Calculated properties

Formula; Symmetry; System; experiment; Method; Volume [Å³/atom]
NiCuIn; Amm2; -; -; rVV10; 17
SrLa3Ge8; P-4m2; -; -; r2SCAN; 24
TaRu3Al2; P4/mmm; -; -; r2SCAN; 14
Ba₄GeO₃; Cmcm; -; -; r2SCAN; 24
GaAl₃As₃Sb; P3m1; -2.4% biaxial strain parallel to (0001); -; B1WC; 23
Rb₆CrP₄; P6₃mc; -; -; r²SCAN+rVV10; 34
BiSbS₃; Pmn2₁; -; -; r²SCAN+rVV10; 25
PtTiCuAl; P4₂/mmc; -; -; PBEsol; 14
UV₂O₆; C2/m; -; -; PET-OMat-S (machine-learned potential); 12
Co4AgAl5; P4/mmm; -; -; MACE-MPA-0 (machine-learned potential); 12
Gd6PoO12; R-3; -; -; r2SCAN; 15
In₀.₆₂₅Ga₀.₃₇₅Se; P6₃/mmc; random substitutional alloy; -; r²SCAN+rVV10; 28
beta-ZnMoO₄; -; -; ZnMoO4 (P-1): volume 14.27 Å³/atom (diffraction); WC; 11
schafarzikite-type ZnSb₂O₄; -; -; volume 15.28 Å³/atom (diffraction); r2SCAN; 16
NaLaBiScO₆; Pc; -; -; r2SCAN; 13
Tm₂H₂BrCl₃; P3m1; -; -; r²SCAN+rVV10; 19
Pt₅Se₆Te₄; P3m1; -; -; HSE06+D3(BJ); 21
Hg₄Se₂STe; Amm2; -; -; HSE12s; 30
MgB₇; Imma; -; volume 7.95 Å³/atom (293 K, diffraction); r2SCAN; 8
chalcopyrite AgAlSe₂; -; under uniaxial strain of +1.6% in the [110] direction; unstrained AgAlSe2 (I-42d): volume 23.83 Å³/atom (diffraction); PET-OMat-S (machine-learned potential); 25
La3SbS6; Cmc21; -; -; r²SCAN+rVV10; 27
Ti₆GaN; R3̄; -; -; LAK; 16
CoAlSi; P2₁/m; external pressure of 9 GPa; -; HSE06; 13
BAl₃PSb₃; R3m; -; -; OFR2; 25
BaBiAs₂; C2/m; -; -; r2SCAN; 31
Tl2U3S8; C2/m; -; -; r²SCAN+rVV10; 30
Hf₄MnIn; C2/c; -; -; r2SCAN; 21
rock-salt TiC; Fm3̄m; -; volume 10.13 Å³/atom (diffraction); GFN1-xTB (tight binding); 10
La₃PdGa₃Ge₂; P6̄2m; -; -; r2SCAN; 23
KAuS₂O₈; P1̄; -; KAuS2O8 (C2/c): volume 13.87 Å³/atom (diffraction); r2SCAN; 14
HfAg₂; I4/mmm; -; -; r2SCAN; 18
RbPrCdSe3; Cmcm; -; -; r²SCAN+rVV10; 31